Simulation summary

At the r²SCAN level, HfTiSbAs in P63mc shows an E_above_hull of 0.0 meV per atom, an E_coh of 5.00 eV atom⁻¹, a density of states at the Fermi level of 0.32 per eV per atom, an unrenormalized Sommerfeld coefficient γ0 of 2.96 mJ/(mol K²), a D_calc of 8.60 g cm⁻³ and a ΔHf (incl. SOC) of -0.887 eV atom⁻¹.
According to r²SCAN, La2MnTaN5 in Cmc21 has an E_above_hull of 81 meV per atom, an E_coh of 6.02 eV atom⁻¹, a density of states at the Fermi level of 0.10 per eV per atom, an unrenormalized Sommerfeld coefficient γ0 of 2.07 mJ/(mol K²), a D_calc of 7.83 g cm⁻³ and a ΔHf (incl. SOC) of -1.246 eV atom⁻¹.
According to r²SCAN, K3Cu2ZnF9 in P-3m1, no. 164 has an E_above_hull of 23 meV per atom, an E_coh of 3.83 eV atom⁻¹, a density of states at the Fermi level of 0.10 per eV per atom, an unrenormalized Sommerfeld coefficient γ0 of 3.5 mJ/(mol K²) and a D_calc of 4.09 g cm⁻³.
At the r²SCAN level, SrPd2P2 in I4/mmm, no. 139 shows an E_above_hull of 6 meV per atom, an E_coh of 4.26 eV atom⁻¹, a density of states at the Fermi level of 0.36 per eV per atom, an unrenormalized Sommerfeld coefficient γ0 of 4.25 mJ/(mol K²) and a D_calc of 6.82 g cm⁻³. As measured, it has a Sommerfeld coefficient of 6.15 mJ/(mol K²) (by low-temperature heat capacity, on a single crystal).